Simulation summary

In$_2$MnZnF$_6$ (Fm$\bar{3}$m)
functional: r2SCAN+U
elastic constant (C11): 122 GPa
elastic constant (C12): 58.0 GPa
elastic constant (C44): 17.1 GPa

RuWV$_6$ (Amm2)
functional: r2SCAN meta-GGA
net moment: 0.07 μB per atom

PbNa$_3$F$_7$ (Cm)
functional: r2SCAN meta-GGA
volume: 14.0 Å³ per atom

Ca2CuO3 (Immm)
functional: r2SCAN meta-GGA
volume: 12.4 Å³ per atom
measured: volume = 12.56 Å³/atom (diffraction)

Ru$_4$Cu$_3$O$_{12}$ (Im$\bar{3}$)
functional: r2SCAN+U
permittivity at 633 nm (ε1): 6.8
permittivity at 633 nm (ε2): 7.3

C$_{11}$H$_{13}$N$_5$O$_4$S (P$\bar{1}$)
functional: r2SCAN+rVV10 shifted to the HSE06 gap
onset of direct absorption at 1 per μm: 4.02 eV
calculated onset above band gap: 0.06 eV
onset of direct absorption at 10 per μm: 4.29 eV
direct absorption at 589 nm: 0.00 per μm
efficiency of an ideal solar cell 0.5 μm thick by direct absorption: 0.0 %

C$_{18}$H$_{14}$Cl$_4$N$_2$O$_6$ (P$\bar{1}$)
functional: r2SCAN+rVV10 shifted to the HSE06 gap
refractive index at 589 nm (at 53° from a): 1.59
refractive index at 589 nm (at 14° from b): 1.95
refractive index at 589 nm (at 42° from c): 2.03

cubic ZnS
functional: the Wannier-Mott model (on r2SCAN's masses and permittivity)
remark: by the Wannier-Mott model
calculated binding energy of the exciton that the optical gap counts: 0.06 eV